Simulation summary

1. URb2Cs3S6 in C2/m, no. 12: HSE06 hybrid DFT sizes of the largest moments within atomic spheres (U) 0.26 μB, sizes of the largest moments within atomic spheres (S) 0.23 μB
2. Sn6TiO8 in F-43m, no. 216: r2SCAN meta-GGA net magnetic moment 0.00 μB per atom
3. HfBa2S2Se2 (100) in I4/mmm, no. 139, 4.9 Å thick layer: HSE06 hybrid DFT mean distance to the nearest neighbour 2.696 Å, distance between the film's outermost nuclei 3.224 Å, shortest distance between two atoms 2.381 Å
4. Na2AsPS4 in P1, no. 1, +1% uniaxial strain parallel to [001]: r2SCAN0 calculated band gap 3.17 eV
5. Pt2Mg3Y in C2/m, no. 12: r2SCAN meta-GGA absorption of a small sphere in water (400 to 700 nm) 25 μm²/μm³, absorption of a small sphere in water (700 to 1350 nm) 4.4 μm²/μm³
6. RuCo4Ni5 in P3m1: PET-OMat-S (machine-learned potential) formation energy 0.06 eV per atom
7. Ni2LiP2 in I4/mmm, no. 139: r2SCAN meta-GGA absorption of a small sphere in water (400 to 700 nm) 24 μm²/μm³, absorption of a small sphere in water (700 to 1350 nm) 8.0 μm²/μm³
8. Co3SmB2 in P6/mmm, no. 191: PBEsol+DMFT largest lasting moment of a d shell in the paramagnet 0.142 μB, largest instantaneous moment of a d shell 1.417 μB, mass enhancement of the quasiparticles 1.327
9. Ba3Ge2B6O16 in P-1, no. 2: r2SCAN meta-GGA net magnetic moment 0.00 μB per atom
10. Zn6Mo in Fm-3m, no. 225: r2SCAN meta-GGA hydrostatic bulk modulus 109 GPa
11. Bi3Se3O in P63/m, no. 176, H incorporated on the O sublattice, 1/4 substitution: DFT-LDA (remark: doubtful) density of states within about 0.4 eV of the Fermi level 0.382 states/eV per atom
12. NiZr2As2 in P63/mmc, no. 194: HSE06 + SOC undoped conductivity over relaxation time (300 K) 130 ×10¹⁸ per Ω m s, undoped conductivity over relaxation time (600 K) 130 ×10¹⁸ per Ω m s, undoped conductivity over relaxation time (900 K) 130 ×10¹⁸ per Ω m s
13. CdAg2SiS4 in Pmn21, no. 31: GW (G0W0 from r2SCAN) calculated least direct gap 2.38 eV, quasiparticle weight at valence top 0.77, quasiparticle weight at conduction bottom 0.81, calculated band gap with spin-orbit coupling 2.37 eV, calculated least direct gap with spin-orbit coupling 2.37 eV [expt.: band gap = 2.56 eV (powder, diffuse reflectance)]
14. La2CoAuN in P4/mmm: r2SCAN meta-GGA electrons per atom (filled shells, Au 5d) 9.5, band centre from the Fermi level (filled shells, Au 5d) -5.08 eV, electrons per atom (filled shells, N 2p) 4.1, band centre from the Fermi level (filled shells, N 2p) -4.24 eV
15. magnesium sulphate in Pnma, no. 62: r2SCAN meta-GGA field gradient Vzz (Mg) 1.39 ×10²¹ V/m², field gradient's asymmetry (Mg) 0.94, quadrupole coupling size (Mg) 6.68 MHz, highest NQR line (Mg) 1.78 MHz, field gradient Vzz (S) -1.57 ×10²¹ V/m², field gradient's asymmetry (S) 0.30 [expt.: MgSO4 (Cmcm): field gradient asymmetry = 0.91 (for S, by solid-state NMR)]
16. GaSb4As5 in Cm, no. 8: AM05 (remark: doubtful: it includes the strain energy of another functional's geometry) formation energy 0.03 eV per atom
17. Sc2IrPt3Sn4 in P-4m2: r2SCAN meta-GGA permittivity at 633 nm (ε1) 0.25, permittivity at 633 nm (ε2) 23
18. MgNiP2O7 in P-1: r2SCAN+U mean Bader basin volume (Mg) 5.2 Å³, mean Bader basin volume (Ni) 9.9 Å³, mean Bader basin volume (P) 2.7 Å³, mean Bader basin volume (O) 14.3 Å³
19. Zn2SiF8 in C2/m, no. 12, O incorporated on the F sublattice (2-fold site), 1/24 substitution: HSE06 hybrid DFT (remark: doubtful) calculated widest gap near the Fermi level 3.510 eV
20. NdPdSb2 in P4/nmm: r2SCAN meta-GGA colour CIELAB (L*) 72, colour CIELAB (a*) 8, colour CIELAB (b*) -2, colour CIELAB (C*) 8
21. ZnCaSi in P63/mmc, no. 194, valence-band holes: HSE06 + SOC Seebeck coefficient at 300 K (doping 1e+18 per cm³) -22 μV/K, Seebeck coefficient at 300 K (doping 1e+19 per cm³) -20 μV/K
22. In2CdNa in Cmcm, no. 63: r2SCAN meta-GGA unscreened plasma energy of free electrons 4.65 eV, least unscreened plasma energy over polarisations 4.02 eV, lowest plasmon 9.99 eV, plasmonic quality −ε1/ε2 at 633 nm 0.39, sunlight absorbed by an opaque piece 33 %, daylight through a 10 nm film 16 %
23. TcAg2TlCl8 in P-1, no. 2: r2SCAN+rVV10 electron density of states mass 3.3 m_e, effective density of conduction states at 300 K 1.5e+20 per cm³, distance to the next conduction band of its spin 0.38 eV, hole mass 0.64 m_e, hole density of states mass 1.5 m_e, effective density of valence states at 300 K 4.8e+19 per cm³
24. SrCr2PaO8 in I-4m2: r2SCAN+U electrons per atom (filled shells, Cr 3d) 3.9, band centre from the valence band top (filled shells, Cr 3d) -4.45 eV, electrons per atom (filled shells, Pa 6d) 1.5, band centre from the valence band top (filled shells, Pa 6d) -4.94 eV, electrons per atom (filled shells, Pa 5f) 1.4, band centre from the valence band top (filled shells, Pa 5f) -3.49 eV